{"compound": "Rb4PbO4", "space_group": "P-1", "system": "at 300 K", "method": "r2SCAN", "median mean free path of heat-carrying phonons [nm]": 12, "v_median of heat-carrying phonons [km/s]": 1.5, "median heat-carrier lifetime [ps]": 7.5}
{"compound": "CdHgMg2S4", "space_group": "#121", "system": "300 K", "method": "r2SCAN", "50% thermal conductivity accumulation frequency at 100 nm grain size [1/cm]": 105, "90% thermal conductivity accumulation frequency at 100 nm grain size [1/cm]": 170}
{"compound": "ZnMg2Y", "space_group": "#63", "method": "r2SCAN", "mean net atomic charge of Y from Bader analysis [e]": 1.39, "mean net atomic charge of Mg from Bader analysis [e]": 0.88, "mean net atomic charge of Zn from Bader analysis [e]": -3.07}
{"compound": "ZrScAs2", "space_group": "#166", "method": "r2SCAN", "B_0 [GPa]": 108}
{"compound": "Li3P7", "space_group": "P212121", "method": "r2SCAN", "highest longitudinal piezoelectric constant e [C/m2]": 0.14, "longitudinal piezoelectric d constant maximised over direction [pC/N]": 5.0, "maximum shear piezoelectric response d_shear [pC/N]": 10.2, "absolute value of the hydrostatic piezoelectric charge coefficient [pC/N]": 0.0, "maximum longitudinal piezoelectric voltage coefficient [mV m/N]": 56.2, "square of the maximum thickness-mode electromechanical coupling factor [%]": 0.5}
{"compound": "TiTa2S4", "space_group": "C2/m", "method": "r2SCAN", "mean Ti Bader volume [Å3]": 10.2, "mean Ta Bader volume [Å3]": 13.2, "mean S Bader volume [Å3]": 21.4}
{"compound": "AgAuHf", "space_group": "#123", "system": "(110) surface plane, 7.5 Å slab", "method": "r2SCAN+SOC", "remark": "doubtful: it includes the strain energy of another functional's geometry", "surface formation energy [J m-2]": 1.33}
{"compound": "AgZn2BO4", "space_group": "I-42m", "method": "full matrix elements in PBEsol, on HSE06's bands", "electron mobility calculated with full electron–phonon matrix elements [cm²/(V s)]": 170}
{"compound": "SnCdTl2Te4", "space_group": "#121", "method": "PBEsol", "lowest Γ-point phonon frequency excluding acoustic modes (imaginary reported as negative) [1/cm]": 12.99}
{"compound": "RhNb", "space_group": "#10", "lab value": "RhNb (P4/mmm): volume 15.38 Å³/atom (diffraction)", "method": "r2SCAN+D3(BJ)", "atomic volume [Å3/atom]": 15.4}
{"compound": "CoNiMgF6", "space_group": "#163", "method": "r2SCAN+U", "effective density of states at the valence band edge at 300 K [per cm³]": 2.6e+21, "E(VB) − E(VB−1) in the spin channel of the valence-band maximum [eV]": 0.00, "energy separation between the spin-up and spin-down valence-band maxima [eV]": 0.69}
{"compound": "Tc2MoGe", "space_group": "#131", "system": "(100) surface plane", "method": "r2SCAN", "surface formation energy [J m-2]": 1.84}
{"compound": "In3Pd2RuMg3", "space_group": "#189", "method": "r2SCAN", "Ru 4d electron count per atom (filled states)": 7.7, "DOS-weighted average of E − E_F over occupied Ru 4d states [eV]": -1.71, "Pd 4d electron count per atom (filled states)": 9.5, "DOS-weighted average of E − E_F over occupied Pd 4d states [eV]": -2.99, "In 5s electron count per atom (filled states)": 1.3, "DOS-weighted average of E − E_F over occupied In 5s states [eV]": -5.87}
{"compound": "CdTcCl6", "space_group": "P-31m", "method": "r2SCAN+rVV10", "atomic volume [Å3/atom]": 26.3}
{"compound": "FeCs3S3", "space_group": "#64", "method": "r2SCAN+rVV10", "electron effective mass m_e* along the b direction [m_0]": 22, "m_e*[100] [m_0]": 42}
{"compound": "Zn2Tl2CsCl7", "space_group": "#155", "method": "r2SCAN+rVV10", "mean Cs Bader volume [Å3]": 38.3, "mean Tl Bader volume [Å3]": 35.9, "mean Zn Bader volume [Å3]": 12.5, "mean Cl Bader volume [Å3]": 33.2}